{"formula": "GeCu2O4", "sg": "No. 70", "case": "+2% equibiaxial strain in (110)", "xc": "DFT-HSE06", "lowest optical phonon at the zone centre (negative if imaginary) [cm⁻¹]": 115.4}
{"formula": "Ti2PtPd", "sg": "No. 65", "xc": "DFT-PBEsol", "lowest optical phonon at the zone centre (negative if imaginary) [cm⁻¹]": 103.4}
{"formula": "CoMnF6", "sg": "No. 148", "xc": "CHGNet 0.3.0 (machine-learned potential)", "lowest optical phonon at the zone centre (negative if imaginary) [cm⁻¹]": 105.6}
{"formula": "δ-Ga2O3", "case": "external pressure of 4.5 GPa", "lab value": "Ga2O3 (C2/m) at ambient pressure: electronic permittivity = 3.61; Ga2O3 (β, C2/m) at ambient pressure: refractive index = 1.95 (at 800 nm, approximate, anisotropy very small)", "xc": "DFT-r2SCAN", "lowest optical phonon at the zone centre (negative if imaginary) [cm⁻¹]": 148.2, "mean electronic relative permittivity": 3.875, "long-wavelength refractive index (mean over directions)": 1.968, "birefringence (extraordinary less ordinary index)": 0.000}
{"formula": "Pb4SnTe5", "sg": "No. 139", "xc": "MACE-MPA-0 (machine-learned potential)", "lowest optical phonon at the zone centre (negative if imaginary) [cm⁻¹]": -40.91}
{"formula": "InAsO4", "sg": "No. 63", "xc": "DFT-r2SCAN", "lowest optical phonon at the zone centre (negative if imaginary) [cm⁻¹]": 92.40, "mean lattice thermal conductivity at 300 K [W/(m K)]": 10.09, "mean lattice thermal conductivity at 300 K with a single isotope of each element [W/(m K)]": 10.09}
{"formula": "AcLuSe3", "sg": "Cmcm", "xc": "MACE-MPA-0 (machine-learned potential)", "lowest optical phonon at the zone centre (negative if imaginary) [cm⁻¹]": 44.46}
{"formula": "Ba2RuH6", "sg": "No. 225", "xc": "DFT-r2SCAN", "lowest optical phonon at the zone centre (negative if imaginary) [cm⁻¹]": 100.3}
{"formula": "ZnIn4As4Se", "sg": "R3m", "xc": "DFT-r2SCAN", "lowest optical phonon at the zone centre (negative if imaginary) [cm⁻¹]": 31.64, "mean lattice thermal conductivity at 300 K [W/(m K)]": 8.698, "lattice thermal conductivity across the c axis at 300 K [W/(m K)]": 8.995, "mean lattice thermal conductivity at 300 K with a single isotope of each element [W/(m K)]": 8.742}
{"formula": "TiTaNb2Ge2", "sg": "P4mm", "xc": "DFT-PBEsol", "lowest optical phonon at the zone centre (negative if imaginary) [cm⁻¹]": 78.82}
{"formula": "rhombohedral BaTiO3", "case": "+0.8% equibiaxial strain in (0001)", "lab value": "unstrained BaTiO3 (P4mm): thermal conductivity = 2.9 W/(m K) (322 K), thermal conductivity = 5.5 W/(m K) (in the basal plane, 300 K, steady state), thermal conductivity = 2.6 W/(m K) (single crystal, along c, 295 K, frequency-domain thermoreflectance)", "xc": "DFT-PBEsol", "lowest optical phonon at the zone centre (negative if imaginary) [cm⁻¹]": 155.7, "mean lattice thermal conductivity at 300 K [W/(m K)]": 5.969, "lattice thermal conductivity across the c axis at 300 K [W/(m K)]": 5.962, "lattice thermal conductivity along the c axis at 300 K [W/(m K)]": 5.982, "mean lattice thermal conductivity at 300 K with a single isotope of each element [W/(m K)]": 5.988}
{"formula": "antiperovskite Sc3InN", "sg": "No. 221", "case": "uniaxial strain ∥ [111]: -3%, transverse dimensions constant", "xc": "DFT-PBEsol", "lowest optical phonon at the zone centre (negative if imaginary) [cm⁻¹]": 156.0}
{"formula": "Sr2CdSe2F2", "sg": "P-4m2", "case": "on the lattice of Ba2CdSe2F2", "xc": "DFT-PBEsol", "lowest optical phonon at the zone centre (negative if imaginary) [cm⁻¹]": 44.46, "mean electronic relative permittivity": 5.060, "long-wavelength refractive index (mean over directions)": 2.249}
{"formula": "Cu2HgSiSeTe3", "sg": "No. 8", "xc": "DFT-PBEsol", "lowest optical phonon at the zone centre (negative if imaginary) [cm⁻¹]": 32.66}
{"formula": "CsBeAs", "sg": "C2/m", "xc": "DFT-r2SCAN", "lowest optical phonon at the zone centre (negative if imaginary) [cm⁻¹]": 36.53, "mean electronic relative permittivity": 5.431, "long-wavelength refractive index (mean over directions)": 2.330}
{"formula": "TiSn2S6", "sg": "No. 162", "xc": "DFT (LDA)", "lowest optical phonon at the zone centre (negative if imaginary) [cm⁻¹]": -55.47}
{"formula": "VPd", "sg": "No. 123", "xc": "DFT (LDA)", "lowest optical phonon at the zone centre (negative if imaginary) [cm⁻¹]": 173.3}
{"formula": "TaTe4", "sg": "No. 124", "case": "sheared by +3.38% between the [110] and [001] axes", "xc": "DFT-r2SCAN", "lowest optical phonon at the zone centre (negative if imaginary) [cm⁻¹]": 47.90}
{"formula": "ordered CdS0.2Te0.8", "sg": "No. 82", "case": "sheared by +3.38% between the [001] and [110] axes", "xc": "Stillinger-Weber (force field)", "lowest optical phonon at the zone centre (negative if imaginary) [cm⁻¹]": 73.03}
{"formula": "YSn2N3", "sg": "No. 164", "xc": "vdW-DF2", "lowest optical phonon at the zone centre (negative if imaginary) [cm⁻¹]": -450.4}
{"formula": "Ag2Ga2GeO6", "sg": "No. 12", "case": "external pressure of 6 GPa", "xc": "DFT-r2SCAN", "lowest optical phonon at the zone centre (negative if imaginary) [cm⁻¹]": 48.54}
{"formula": "3R-NbS2", "sg": "No. 160", "case": "under biaxial strain of +1% in the (0001) plane, other dimensions fixed", "xc": "r2SCAN+D3(BJ)", "lowest optical phonon at the zone centre (negative if imaginary) [cm⁻¹]": 214.1}
{"formula": "Ba3PtN", "sg": "No. 221", "xc": "vdW-DF2", "lowest optical phonon at the zone centre (negative if imaginary) [cm⁻¹]": -104.6}
{"formula": "AsGa2Al2N5", "sg": "No. 160", "case": "lattice parameters set to InGa2Al2N5 values", "xc": "DFT-r2SCAN", "lowest optical phonon at the zone centre (negative if imaginary) [cm⁻¹]": -86.12}
{"formula": "K2NiF4-type Rb2ZnF4", "sg": "No. 139", "xc": "DFT-PBEsol", "lowest optical phonon at the zone centre (negative if imaginary) [cm⁻¹]": 75.09, "mean electronic relative permittivity": 2.337, "long-wavelength refractive index (mean over directions)": 1.529, "birefringence (extraordinary less ordinary index)": -0.012}
{"formula": "InScO2", "sg": "No. 166", "xc": "DFT-r2SCAN", "lowest optical phonon at the zone centre (negative if imaginary) [cm⁻¹]": 111.7}
{"formula": "MoPd2Au2", "sg": "P-3m1", "xc": "SevenNet-l3i5 (machine-learned potential)", "lowest optical phonon at the zone centre (negative if imaginary) [cm⁻¹]": 23.05}
{"formula": "MgTi2Ir", "sg": "No. 225", "xc": "DFT-PBEsol", "lowest optical phonon at the zone centre (negative if imaginary) [cm⁻¹]": 118.5, "electron-phonon coupling constant λ": 0.601, "electrons' mean free path at 300 K [nm]": 1.730}
{"formula": "Ba6NaCd2In3", "sg": "No. 71", "case": "+2% equibiaxial strain in (010)", "xc": "DFT-r2SCAN", "lowest optical phonon at the zone centre (negative if imaginary) [cm⁻¹]": 24.15}
{"formula": "MgCd5Te6", "sg": "No. 21", "xc": "DFT-r2SCAN", "lowest optical phonon at the zone centre (negative if imaginary) [cm⁻¹]": 35.50, "mean electronic relative permittivity": 6.957, "long-wavelength refractive index (mean over directions)": 2.638}
{"formula": "ScAlN2", "sg": "P4/nmm", "case": "at 1.5 GPa", "xc": "DFT-PBEsol", "lowest optical phonon at the zone centre (negative if imaginary) [cm⁻¹]": 174.5}
{"formula": "Sr2ScNbO6", "sg": "No. 12", "case": "sheared by +1.2% between the [001] and [010] axes", "xc": "DFT-r2SCAN", "lowest optical phonon at the zone centre (negative if imaginary) [cm⁻¹]": 60.95, "mean electronic relative permittivity": 4.511, "long-wavelength refractive index (mean over directions)": 2.124}